Computed values

Rh (Fm-3m) by PBEsol -> mean coefficient of linear thermal expansion at T = 300 K 7.712 ppm/K, Grüneisen constant γ at 300 K 2.294, isobaric heat capacity at 300 K 24.69 J/(mol K), absolute entropy at 298.15 K 30.71 J/(mol K) [expt.: linear thermal expansion coefficient 8.5 10⁻⁶/K (fcc (A1), 273 to 373 K), Grüneisen parameter 2.2 (from cV/beta extrapolated to 0 K), heat capacity 25.5 J/(mol K) (293 K, labelled c_v in source), standard entropy 31.5 J/(mol K) (298.15 K, evaluated compilation)]
hafnium silicon telluride (HfSiTe) (P4/nmm) by r2SCAN+rVV10, harmonic, at constant volume -> harmonic vibrational heat capacity at 298 K calculated with r2SCAN 69.3 J/(mol K)
BiSbSc<sub>2</sub> (P4/mmm) by PET-OMAD-S (machine-learned potential) -> mean coefficient of linear thermal expansion at T = 300 K 12.87 ppm/K, Grüneisen constant γ at 300 K 1.643, isobaric heat capacity at 300 K 97.24 J/(mol K), absolute entropy at 298.15 K 151.48 J/(mol K)
trigonal Ga₅O₁₄SiSm₃ (P3), element: Sm by r2SCAN, harmonic, at constant volume -> harmonic vibrational heat capacity at 298 K calculated with r2SCAN 428 J/(mol K)